B2 TiFe: theory against experiment

### Debye temperature
| source | value | notes |
|---|---|---|
| r2SCAN | 585 K | calculated |
| rVV10 | 546 K | calculated |
| revPBE+D3 | 576 K | calculated |
| optB86b-vdW | 542 K | calculated |
| BEEF-vdW | 544 K | calculated |
| vdW-DF-cx | 548 K | calculated |
| revPBE | 536 K | calculated |
| PBEsol | 549.1 K | calculated |
| LDA | 543 K | calculated |
| MS2 | 625 K | calculated |
| AM05 | 548 K | calculated |
| PBE | 539 K | calculated |
| vdW-DF3-opt2 | 540 K | calculated |
| PBE+D3 | 560 K | calculated |
| experiment | 529 K | CsCl type, Mossbauer lattice temperature from 78-295 K slope, bare Fe atom mass assumed, 57Fe Mossbauer recoil-free fraction |

### Entropy at 300 K
| source | value | notes |
|---|---|---|
| PBEsol | 48.28 J/(K mol TiFe) | calculated |
| PET-OMAD-S (machine-learned potential) | 49.68 J/(K mol TiFe) | calculated |
| experiment | 52.72 J/(mol K) | standard entropy, 298 K |
| experiment | 52.7 J/(mol K) | standard entropy |

### Formation energy
| source | value | notes |
|---|---|---|
| r2SCAN | -0.229 eV/atom | calculated |
| HSE06 | -0.136 eV/atom | calculated |
| LDA | -0.547 eV/atom | calculated |
| PBEsol | -0.48 eV/atom | calculated |
| r²SCAN-L | -0.369 eV/atom | calculated |
| PET-OMat-S (machine-learned potential) | -0.425 eV/atom | calculated |
| revTPSS | -0.431 eV/atom | calculated |
| LAK | -0.071 eV/atom | calculated |
| MS2 | -0.489 eV/atom | calculated |
| PBE+D3 | -0.473 eV/atom | calculated |
| rVV10 | -0.452 eV/atom | calculated |
| PBE | -0.428 eV/atom | calculated |
| the RPA on formation and cohesion (on PBE's orbitals) | -0.36 eV/atom | calculated |
| vdW-DF-cx | -0.469 eV/atom | calculated |
| experiment | -45 kJ/mol, or -0.233 eV per atom | formation enthalpy, at 298 K, by solution calorimetry |